DFT results

rocksalt tin arsenide / r2SCAN / superconducting gap Δ: 0.25 meV / relative spread of SC gap values: 27 % / λL: 28 nm / ξ: 830 nm / electronic specific heat coefficient γ including electron-phonon enhancement: 2.3 mJ/(K² mol of formula units) / spin-summed Fermi-level DOS: 0.31 per eV per atom [measured: Sommerfeld coefficient = 2.18 mJ/(mol K²)]
TaFeB (space group P-62m) / r2SCAN / energy above hull (E_hull): 32 meV atom⁻¹ / cohesive energy of the solid: 6.84 eV/atom / DOS(EF): 0.39 per eV per atom / unenhanced Sommerfeld coefficient γ: 2.76 mJ/(mol K²) / ρ_calc: 12.49 g/cm³ / E_form (SOC): -0.567 eV/atom
CaNi3Al2 (space group P6/mmm) / PBEsol+DMFT / γel: 4.896 mJ/(mol K²)
half-Heusler TbNiSb (space group F-43m) / r2SCAN / phonon entropy at 50 K: 11.1 J/(mol K) / phonon entropy at 100 K: 39.0 J/(mol K) / phonon entropy at 200 K: 82.5 J/(mol K) / phonon entropy at 298 K: 110.4 J/(mol K) / phonon entropy at 600 K: 161.7 J/(mol K) / phonon entropy at 1000 K: 199.8 J/(mol K)
SrMg(SO4)2 (space group R-3) / r2SCAN / constant-volume heat capacity (Cv, 50 K): 36 J/(mol K) / constant-volume heat capacity (Cv, 100 K): 90 J/(mol K) / constant-volume heat capacity (Cv, 200 K): 155 J/(mol K) / constant-volume heat capacity (Cv, 298 K): 194 J/(mol K) / constant-volume heat capacity (Cv, 600 K): 256 J/(mol K) / constant-volume heat capacity (Cv, 1000 K): 281 J/(mol K)
RuFeP2 (space group P21/m), (001) plane strained biaxially by -0.5% / PBEsol+DMFT / γel: 8.440 mJ/(mol K²)
Li3Ni7TiO11 (space group P1) / harmonic phonons (r²SCAN, with PBEsol+U's Born charges) / upper-to-lower edge frequency ratio of the lowest phonon band gap (r2SCAN, 1 if no gap): 1.06 / zero-point energy (r2SCAN): 63.6 meV atom⁻¹ / vibrational contribution to the entropy at 298 K using the r²SCAN functional: 383 J/(mol K) / harmonic heat capacity CV at 298 K (r2SCAN): 433 J/(mol K) / CV per unit volume at 298 K (r²SCAN, harmonic): 3.73 MJ/(m³·K)
TiAu2Ag6 (space group C2/m) / PBEsol+DMFT / γel: 12.978 mJ/(mol K²)
Mo3PN4 (space group R3m) / PET-MAD, harmonic, at constant volume, on a structure that the potential relaxed and DFT didn't / harmonic vibrational heat capacity at T = 298 K using a machine-learning force field (MLFF): 142.4 J/(mol K)
FrKN4 (space group I41/amd) / r2SCAN / energy above hull (E_hull): 7 meV atom⁻¹ / DOS(EF): 0.48 per eV per atom / unenhanced Sommerfeld coefficient γ: 6.72 mJ/(mol K²) / ρ_calc: 3.77 g/cm³ / E_form (SOC): -0.175 eV/atom
Y2Au2In (space group P4/mbm) / r2SCAN / energy above hull (E_hull): 0.0 meV atom⁻¹ / cohesive energy of the solid: 4.41 eV/atom / DOS(EF): 0.63 per eV per atom / unenhanced Sommerfeld coefficient γ: 7.45 mJ/(mol K²) / ρ_calc: 9.74 g/cm³ / E_form (SOC): -0.939 eV/atom
YRhIn4 (space group Cmcm) / r2SCAN / energy above hull (E_hull): 41 meV atom⁻¹ / cohesive energy of the solid: 3.73 eV/atom / DOS(EF): 0.35 per eV per atom / unenhanced Sommerfeld coefficient γ: 4.92 mJ/(mol K²) / ρ_calc: 7.97 g/cm³
Ca2AgAu3 (space group Cm) / r2SCAN / energy above hull (E_hull): 15 meV atom⁻¹ / cohesive energy of the solid: 3.55 eV/atom / DOS(EF): 0.30 per eV per atom / unenhanced Sommerfeld coefficient γ: 4.20 mJ/(mol K²) / ρ_calc: 9.60 g/cm³ / E_form (SOC): -0.663 eV/atom
MgCdSeS (space group R3m) / r²SCAN+rVV10 / phonon entropy at 50 K: 21.2 J/(mol K) / phonon entropy at 100 K: 51.2 J/(mol K) / phonon entropy at 200 K: 101.6 J/(mol K) / phonon entropy at 298 K: 136.8 J/(mol K) / phonon entropy at 600 K: 203.6 J/(mol K) / phonon entropy at 1000 K: 254.0 J/(mol K)
Ba3P (space group Cmcm) / r²SCAN+rVV10 / energy above hull (E_hull): 48 meV atom⁻¹ / cohesive energy of the solid: 3.30 eV/atom / DOS(EF): 0.41 per eV per atom / unenhanced Sommerfeld coefficient γ: 3.84 mJ/(mol K²) / ρ_calc: 4.33 g/cm³
ScAgSe2 (space group P-3m1) / PBEsol / lowest optical-branch frequency at the BZ center (negative for an imaginary mode): 63.38 cm^-1 / average linear CTE at 300 K: 17.83 ppm/°C / CTE perpendicular to c at 300 K: 15.10 ppm/°C / c-axis coefficient of thermal expansion (CTE) at 300 K: 23.30 ppm/°C / mode-averaged Grüneisen parameter at T = 300 K: 2.112 / Cp (300 K): 99.08 J/(mol K)
HfSbPS6 (space group P-1) / PET-MAD, harmonic, on a structure that the potential relaxed and DFT didn't / first phononic band gap edge ratio from a machine-learned interatomic potential (upper/lower, 1 when there is no gap): 1.05 / EZP (ML potential): 41.2 meV atom⁻¹ / MLIP vibrational entropy S_vib at 298 K: 280.8 J/(mol K)
(110) Ti2CoCu surface (space group P4mm), 4.3 Å slab / PBEsol+DMFT / γel: 13.816 mJ/(mol K²)
Co2Ru2NiAg (space group Amm2) / PBEsol+DMFT / γel: 49.260 mJ/(mol K²)
ScZr3 (space group Pmm2) / r2SCAN / energy above hull (E_hull): 17 meV atom⁻¹ / cohesive energy of the solid: 5.27 eV/atom / DOS(EF): 0.71 per eV per atom / unenhanced Sommerfeld coefficient γ: 6.72 mJ/(mol K²) / ρ_calc: 5.60 g/cm³
HfMo2 (space group Fd-3m) / PBEsol+DMFT / γel: 3.759 mJ/(mol K²)
Y3TiO (space group Pm-3m) / PBEsol+DMFT / γel: 21.190 mJ/(mol K²)
CsTl2NpCl8 (space group P-1) / r²SCAN+rVV10 / energy above hull (E_hull): 123 meV atom⁻¹ / cohesive energy of the solid: 3.46 eV/atom / DOS(EF): 0.25 per eV per atom / unenhanced Sommerfeld coefficient γ: 7.2 mJ/(mol K²) / ρ_calc: 4.65 g/cm³ / E_form (SOC): -1.691 eV/atom
a-Hf21Y11.9Nb2.1O65 / r²SCAN+rVV10 (remark: a learned potential made the glass) / phonon entropy Sph (T = 300 K): 2.49 k_B per atom / energy of zero-point motion: 65.0 meV atom⁻¹